First-principles data

formula & symmetry & case & method & remark & result & measured \\
\hline
InP & - & Al migration by the interstitial mechanism, zinc-blende, charge +3 & HSE06 & - & migration barrier (in all three dimensions) 1.69 eV & - \\
Mg5Pd2Au & Pbam & - & r²SCAN & - & field gradient Vzz (Pd) -1.02 ×10²¹ V/m²; quadrupole coupling size (Pd) 16.3 MHz; highest NQR line (Pd) 4.86 MHz & - \\
Sb₃O(PO₄)₃ & P2₁/m & - & r²SCAN & - & energy of formation -1.87 eV/atom & - \\
FeNi2Ga & P4/mmm & - & GGA-PBEsol & - & orbital moment of the most magnetic element 0.087 μB & - \\
Y₃Fe₃Bi & P6₃/m & - & r²SCAN & - & sizes of spin moments (with spin-orbit coupling, Y) 0.21 μB; sizes of spin moments (with spin-orbit coupling, Fe) 2.66 μB; net spin moment (with spin-orbit coupling) 6.07 μB per formula unit & - \\
MgRuCuGa & Pmmm & - & r²SCAN & - & elastic constant (C11) 219 GPa; elastic constant (C12) 128 GPa; elastic constant (C13) 98.7 GPa; elastic constant (C22) 275 GPa; elastic constant (C23) 60.1 GPa; elastic constant (C33) 230 GPa & - \\
Fm-3m LaN(100) on Fd-3m Ge(100) & - & - & r²SCAN+rVV10 & - & work of separation 1.54 J/m²; shortest distance across 3.17 Å & - \\
BiInSe3 & R3m & Mg on In's site, in the growth that favours it most & r²SCAN+rVV10 with HSE06 band edges & - & formation energy with Fermi level in mid gap 0.31 eV & - \\
CdHgZn₂Te₄ & P-42m & - & LDA & - & volume 30.4 Å³/atom & - \\
La₂Rh₃CuGa₄ & P-4m2 & - & r²SCAN & - & wavelength (dip in reflectance) 640 nm; reflectance (dip in reflectance) 55 % & - \\
Ca₅Rh₂Au₂ & Cmce & - & r²SCAN & - & states at the Fermi level 0.42 per eV per atom & - \\
ZnV₃O₇ & Pnma & - & r²SCAN+U & - & largest atomic moment 0.73 μB; magnetisation 0.26 T; lead of parallel spins over the best other order 1 meV per magnetic atom & - \\
Sr₃CaH₄Br₄ & P4mm & - & HSE06 & - & calculated band gap 4.82 eV & - \\
Rb2AuH & Cmcm & - & r²SCAN+rVV10 shifted to the HSE06 gap & - & calculated onset above band gap 0.95 eV; onset of direct absorption at 10 per μm 1.69 eV; direct absorption at 589 nm 13 per μm; efficiency of an ideal solar cell 0.5 μm thick by direct absorption 9.4 % & - \\
Ti₂AgAl₃ & P3m1 & (11-20) slab, 7.3 Å film & HSE12s & - & work function 3.77 eV & - \\
Ba₂BiV₃O₁₁ & P2₁/c & - & r²SCAN & - & volume 15.7 Å³/atom & volume 15.39 Å³/atom (diffraction) \\
MgGa₂SiN₄ & I-42m & Mg-site Al & HSE06 & - & transition level above valence band (+1/0) 4.15 eV; transition level below conduction band (+1/0) 0.05 eV & - \\
hexagonal TaB₂(10-12)/tetragonal CaHI(001) & - & - & r²SCAN+rVV10 & - & shortest distance across 2.91 Å; interface dipole 0.61 eV & - \\
ScVP & P4/nmm & - & r²SCAN & - & colour CIELAB (L*) 76; colour CIELAB (a*) 3; colour CIELAB (b*) 6; colour CIELAB (C*) 7 & - \\
Nb₃Si₂ & P4/mbm & - & r²SCAN & - & plasma frequency 4.01 eV; rms Fermi velocity 3.78 ×10⁵ m/s; resistivity times mean free path 13.1 ×10⁻¹⁶ Ω m²; lowest plasma frequency 3.02 eV; highest plasma frequency 4.42 eV; resistivity times mean free path along best axis 11.5 ×10⁻¹⁶ Ω m² & - \\
Rb3NaU2Se6 & C2/m & - & r²SCAN+rVV10 & - & magnetisation 0.13 T; spin polarisation at Fermi level 100 % & - \\
Ba3PdO & C2/c & - & r²SCAN+rVV10 & - & states at the Fermi level per eV per atom of its element (Ba 5d) 0.54; states at the Fermi level per eV per atom of its element (Pd 4d) 0.052; states at the Fermi level per eV per atom of its element (O 2p) 0.069 & - \\
film of orthorhombic Sc₂S₃(001) on tetragonal CdZnTe₂(100) [zincblende (110)] & - & - & r²SCAN+rVV10 with HSE06 band edges & - & valence offset (film less substrate) -0.795 eV; conduction offset (film less substrate) -0.392 eV & - \\
Li₄Ta₃NbO₁₂ & R3 & Li-site Co, site 3a at 0 0 0.75, in the growth that favours it most & r²SCAN with HSE06 band edges & further charges may be stable & formation energy with Fermi level at valence band top (charge +4) -7.85 eV; formation energy with Fermi level at valence band top (charge +3) -7.11 eV; formation energy with Fermi level at valence band top (charge +2) -5.72 eV; formation energy with Fermi level at valence band top (charge +1) -3.23 eV; formation energy with Fermi level at valence band top (charge 0) 0.76 eV & - \\